AgCu$_{2}$PS$_{4}$ [I-42m], $\mathrm{S_{i}}$ center, optimal growth conditions for forming the defect; r²SCAN with HSE06 band edges; formation energy E$_{f}$ of the defect with charge 0 for a Fermi level at the top of the valence band: 2.01 eV; formation energy E$_{f}$ of the defect with charge -1 for a Fermi level at the top of the valence band: 4.24 eV; formation energy E$_{f}$ of the defect with charge -2 for a Fermi level at the top of the valence band: 6.16 eV
EuTiN$_{2}$ [Pmmn]; r2SCAN; net spin moment: 1.74 Bohr magnetons per atom
rhombohedral ZnGeO$_{3}$(0001) on a trigonal Ge$_{2}$As$_{2}$Te$_{5}$(0001) substrate; r²SCAN+rVV10 with HSE06 band edges; VBO (ZnGeO$_{3}$ relative to Ge$_{2}$As$_{2}$Te$_{5}$): -1.49 eV; CBO (ZnGeO$_{3}$ relative to Ge$_{2}$As$_{2}$Te$_{5}$): 2.52 eV
PbGe$_{2}$Si$_{3}$N$_{8}$ [Pm]; SCAN (remark: doubtful); harmonic average of the effective mass of holes over crystal directions: 1.911 m₀
MgPt$_{2}$B [P6$_{2}$22]; r2SCAN; ρλ figure of merit along the worst transport axis: 14.4 ×10⁻¹⁶ Ω m²
Ti2Se9 [P-1]; r²SCAN+rVV10; distance to the convex hull: 26 meV per atom; cohesive energy (E$_{coh}$): 3.79 eV per atom; theoretical density: 4.74 g/cc
SrCd$_{2}$Ge$_{2}$ [I4/mmm]; r2SCAN; electronic density of states at the Fermi level N(E$_{F}$): 0.41 per eV per atom
MgMoO$_{4}$·H$_{2}$O [P-1], $\mathrm{Ce_{Mg}}$ center; r²SCAN with HSE06 band edges (remark: further charges may be stable); E(+/2+) - E$_{VBM}$: 2.36 eV; E$_{CBM}$ - E(+/2+): 3.33 eV; E(0/+) - E$_{VBM}$: 4.73 eV; E$_{CBM}$ - E(0/+): 0.96 eV
Ca7(CN2)3F8 [P21/m], (11-1) surface; r2SCAN; E$_{surf}$: 0.56 J m-2
β-indium monoselenide, +0.5% [11-20] uniaxial strain; HSE06+D3; calculated E$_{gap}$: 1.23 eV [measured: unstrained InSe (P63/mmc): band gap = 1.34 eV (12 K, photoluminescence)]
a-Ge$_{33.33}$O$_{66.67}$ (at.%), $\mathrm{P_{Ge}}$ center, site average; HSE06 (remark: this method failed its lab check; a learned potential made the glass; the carrier often lies away from the defect); E(0/+) - E$_{VBM}$: 4.67 eV; E$_{CBM}$ - E(0/+): 0.55 eV; E(-/0) - E$_{VBM}$: 4.19 eV; E$_{CBM}$ - E(-/0): 1.04 eV; E(-/+) - E$_{VBM}$: 4.43 eV; E$_{CBM}$ - E(-/+): 0.79 eV
HfZrPtS$_{6}$ [P3m1]; HSE06+D3(BJ); calculated E$_{g}$^dir: 1.872 eV